Calculated properties

compound	symmetry	system	theory	remark	result	measured
hafnium titanium selenide HfTiSe4	C2/c	-	HSEsol	doubtful: it includes the strain energy of another functional's geometry	energy relative to the C2/m ordering 0.166 meV atom⁻¹	-
scandium platinum germanide ScPt2Ge	P63/mmc	-	r2SCAN	-	imaginary part of the interband dielectric function at 3 eV 16; imaginary part of the interband dielectric function at 5 eV 10	-
K3GeO3(NH2)	P-1	(0 1 0) surface, top layer K, then H	r2SCAN	-	filled surface-state position with respect to the VB maximum 0.29 eV; tensile surface stress τ averaged over in-plane directions 0.0 N/m	-
Ca2SbF(0 0 1) surface	Cmce	top layer half a layer of Ca, then F, from the bulk band edges	HSE06	-	VBM depth below vacuum 1.98 eV	-
Ni2RhS4	Imma	(001) surface, ending in Ni2S4 over Ni and, on the other side, ending in Ni over 2 S	r2SCAN	-	mean surface energy γ 0.69 J m-2; mean tensile surface stress τ (in-plane average) 0.4 N/m	-
Al3PSb2	P3m1	in the Ga3PSb2 lattice	HISS+SOC	-	computed band gap Eg 0.81 eV	-
Mg(OH)2/Sb2Te3 van der Waals heterostructure	-	-	r2SCAN+rVV10 with HSE06 band edges	-	ΔEc (Mg(OH)2 relative to Sb2Te3) 3.40 eV	-
lanthanum manganese iridium germanide LaMnIrGe2	I-4m2	-	r2SCAN	-	magnitude of the Mn spin magnetic moment with spin-orbit coupling 3.56 μB	-
TiTaIrPt	I-4m2	-	r2SCAN	-	C11 325 GPa; C12 225 GPa; C13 182 GPa; C33 436 GPa; C44 130 GPa; C66 121 GPa	-
Ru3IrGa4 intermetallic	Pmmm	-	r2SCAN	-	density of electronic states at εF 0.69 per eV per atom	-
copper scandium oxide Cu3ScO3	Pnna	-	r2SCAN+rVV10	-	ΔEf -1.67 eV per atom	-
monoclinic ZrO2	P21/c	F on the O site next to Ga on the Zr site (F_O–Ga_Zr)	HSE06	-	(+/0) defect level above the top of the valence band 0.50 eV; (+/0) defect level below the bottom of the conduction band 4.71 eV; (0/2-) defect level above the top of the valence band 4.94 eV; (0/2-) defect level below the bottom of the conduction band 0.26 eV	-
Hf4MnCo3 intermetallic	Im-3m	(1 1 0) surface	r2SCAN+rVV10	-	surface energy γ 2.39 J m-2	-
Mg3NbPt4 intermetallic	P4/mmm	-	r2SCAN	-	niobium electric field gradient (EFG) asymmetry parameter 0.00	-
B2 CoAl	Pm-3m	-	r2SCAN	-	mean coefficient of linear thermal expansion at 100 K 3.7 ppm/°C; mean coefficient of linear thermal expansion at 200 K 8.0 ppm/°C; mean coefficient of linear thermal expansion at 300 K 9.6 ppm/°C; mean coefficient of linear thermal expansion at 400 K 10.3 ppm/°C; mean coefficient of linear thermal expansion at 500 K 10.7 ppm/°C; mean coefficient of linear thermal expansion at 700 K 11.0 ppm/°C	-
V4Mo3Al intermetallic	P4/mmm	-	r2SCAN	-	imaginary part of the interband dielectric function at 0.5 eV 79; imaginary part of the interband dielectric function at 0.75 eV 60; imaginary part of the interband dielectric function at 1 eV 64; imaginary part of the interband dielectric function at 1.25 eV 57; imaginary part of the interband dielectric function at 1.5 eV 47; imaginary part of the interband dielectric function at 2 eV 27	-
barium bismuth ruthenium oxide Ba3Bi2RuO9	P-3c1	-	r2SCAN	has imaginary modes; without LO-TO splitting	ω_max(Γ) 613 cm^-1	-
LaY5Sc2 intermetallic	Pbam	-	r2SCAN	-	minimum Sc–Sc interatomic distance 3.31 Å; nearest-neighbour bond length d(Y–Sc) 3.44 Å; minimum Y–Y interatomic distance 3.48 Å; nearest-neighbour bond length d(La–Y) 3.52 Å	-
lutetium tin selenide Lu2SnSe	R-3m	-	PBEsol	without LO-TO splitting	ω_max(Γ) 174 cm^-1	-
mercury rhenium oxide Hg2ReO5	P-1	-	r2SCAN+rVV10 shifted to the HSE06 gap	-	index of refraction at 589 nm for light polarized 50° from the c-axis 2.15; principal refractive index at 589 nm (33° from a) 2.18; refractive index at 589 nm for light polarized in a second direction, also 50° from c 2.41	-
AlOCl/In2Se3-tet van der Waals heterostructure	-	-	r2SCAN+rVV10 with HSE06 band edges	-	ΔEc (AlOCl relative to In2Se3-tet) 2.59 eV	-
KEuPSe4	P21/m	-	HSE06	-	computed min. direct gap 1.58 eV	optical gap 1.88 eV (at an unstated temperature)
SrRh2(P2O7)2	P-1	300 K	r2SCAN	-	force from third-order IFCs as % of that from second-order IFCs at classical thermal displacements 13; percentage of the inverse lifetime of heat-carrying phonons due to four-phonon collisions 18; tunnelling contribution as a percentage of thermal conductivity 12	-
pyrochlore Y2Ti2O7	Fd-3m	-	a search for surface states (r2SCAN)	-	computed band gap narrowing due to unoccupied surface states 0.00 eV; computed band gap narrowing due to occupied surface states 0.20 eV; computed total in-gap energy width of surface states 0.20 eV	-